r²SCAN run on Nb3Os2CuSn3(11-21) [P-62m, hexagonal] finished: surface energy γ = 1.15 J/m^2
HSE06+D3 run on Rb5(NO2)(OH)4 [P1, triclinic] finished: ΔH_f = -1.30 eV/atom
GGA-PBEsol run on antiperovskite Sr3NSb [Pm-3m, cubic], under biaxial strain of +0.8% in the (111) plane finished: volume = 27.3 A^3/atom
PBEsol+DMFT at 600 K with U = 6.3 eV, paramagnetic run on chromous bromide [C2/m, monoclinic], u: 6.3, double counting: following, kelvin: 600 finished: DMFT-calculated electronic gap of the paramagnet = 1.9 eV, maximum persistent local magnetic moment along one axis in the paramagnetic state (DMFT) = 4.0 Bohr magnetons, maximum DMFT instantaneous local moment √⟨m_z²⟩ = 4.05 Bohr magnetons
HSE06@PBE run on potassium metatantalate [Pm-3m, cubic], under biaxial strain of -2% in the (001) plane finished: calculated minimum direct energy gap = 4.590 eV [lab value: unstrained KTaO3 (Pm-3m): smallest direct gap 4.15 eV (295 K, spectroscopic ellipsometry)]
r²SCAN run on Ba2CuGe2O7 [P-421m] (remark: the magnetic order is undecided) finished: total magnetic moment per atom = 0.00 Bohr magnetons per atom
r²SCAN run on BaAg2S2 [I41/amd, tetragonal] finished: density ρ = 5.17 g/cc, cohesive energy = 3.81 eV/atom
HSE06+D3 run on Bi2S2IBr [P21/m, monoclinic] finished: total magnetic moment per atom = 0.00 Bohr magnetons per atom
r²SCAN run on BaPtP [P-6m2] finished: ΔH_f = -1.19 eV/atom
r2SCAN+rVV10 run on Tl2CuNbS4 [Fddd, orthorhombic] (remark: the crystal is unstable) finished: energy released on O2 uptake = 5.14 eV per molecule
r²SCAN run on HgBeAl2Te5 [P1, triclinic] finished: ΔH_f = -0.45 eV/atom
GGA-PBEsol run on BaAlSi [P-6m2, hexagonal] finished: ω_log = 12.2 meV, London penetration depth λ_L in the clean limit = 75 nm, ξ_clean = 106 nm, spread of SC gap Δ(k) over the FS = 26 %, electron–phonon coupling constant times mean square phonon energy = 185 meV²
r2SCAN+rVV10 run on Na2Ga2SiS6 [Fdd2, orthorhombic] finished: total magnetic moment per atom = 0.00 Bohr magnetons per atom
MS2 run on LiBaAs [P63/mmc, hexagonal] finished: calculated minimum direct energy gap = 1.163 eV
r²SCAN run on lithium metagallate [I41/amd, tetragonal] finished: density ρ = 5.214 g/cc, avg. NN distance r_NN = 1.971 Å, a-axis lattice constant = 4.034 Å, cell parameter along the c axis = 8.508 Å, mean distance d_avg of the 6 nearest atoms from the Ga site = 2.001 Å [lab value: LiGaO2 (orthorhombic, class 2mm, Pna21): density 4.19 g/cm³]
LAK run on L12 ScAl3 [Pm-3m] finished: calculated band-gap energy = 0.00 eV